At the r²SCAN level, the (1 1 0) facet of AlCuHg2S4 (space group I-4, #82) shows a surface energy of 0.54 J/m².
At the r2SCAN+rVV10 level, I6NaSn2Tl (space group R3, #146) shows an electrons per atom (filled shells, I 5p) of 5.3 and a band centre from the valence band top (filled shells, I 5p) of -2.52 eV.
According to r2SCAN+U, O3TiV (space group R-3, #148) (at 600 kelvin) has a lattice thermal conductivity within one 100 nm grain (a) of 5.0 W/(m K), a lattice thermal conductivity within one 100 nm grain (b) of 5.0 W/(m K) and a lattice thermal conductivity within one 100 nm grain (c) of 5.7 W/(m K).
At the r2SCAN+rVV10 level, a tetragonal SrHCl(001)/cubic GaAs(100) junction shows a work of separation of 0.465 J/m², a shortest distance across of 2.90 Å and an interface dipole of -0.354 eV.
According to r2SCAN+rVV10, bismuth telluride (space group Fd-3m, #227) has a volume of 45.6 Å³ per atom. Measurements on Bi2Te3 (R-3m) find a volume of 33.95 Å³/atom (diffraction).
At the r²SCAN level, the 237Np Mössbauer spectrum of neptunium diarsenide (space group P4/nmm, #129) shows an isomer shift against NpAl2 (Np) of 4 mm/s.
According to r²SCAN, Sr8TiSb (space group P4/nmm) (wavelength: 555, thickness: 10) has a contrast of the reflectance between polarisations at 555 nm of 2 points.
At the LDA level, GeILa (space group P-3m1, #164) shows a density of states within about 0.4 eV of the Fermi level of 0.292 states/eV per atom.
According to PBEsol, chalcostibite CuSbS2 (space group Pnma) (-0.5% biaxial strain in the (001) plane) has an energy relative to the unstrained cell of 0.340 meV/atom and a mean in-plane stress, positive in tension of -0.546 GPa.
At the r²SCAN level, YbZn2Sb2 (space group P-3m1) shows a resistivity at 300 K of 63.0 μΩ cm.
According to r2SCAN+D3(BJ), Bi2CaS4 (space group R-3m, #166) has a hole mass (harmonic mean over directions) of 0.848 m_e.
According to optB88-vdW, nitinol austenite has a volume of 13.5 Å³ per atom. As measured, TiNi (P21/m) has a volume of 13.68 Å³/atom (diffraction).
At the r2SCAN+rVV10 level, an α-Al(111)/tetragonal ZnF2(110) junction, coincidence cell 4 shows a shortest distance across of 1.87 Å and an interface dipole of -0.936 eV.
According to r2SCAN+rVV10 with HSE06 band edges, the hexagonal Ti(10-10)/monoclinic Ga2O3(100) contact (remark: this method failed a lab check: a barrier's change between two metals on one substrate) has an electron barrier of 0.165 eV and a hole barrier of 4.00 eV.
According to r2SCAN+rVV10 with HSE06 band edges, an orthorhombic SnS(100)/monoclinic As2Te3(001) junction has a conduction offset (film less substrate) of 0.56 eV.
At the r²SCAN level, Pd2Sr3Zn3 (space group Cmcm, #63) shows an absorption of a small sphere in water (400 to 700 nm) of 30 μm²/μm³ and an absorption of a small sphere in water (700 to 1350 nm) of 5.8 μm²/μm³.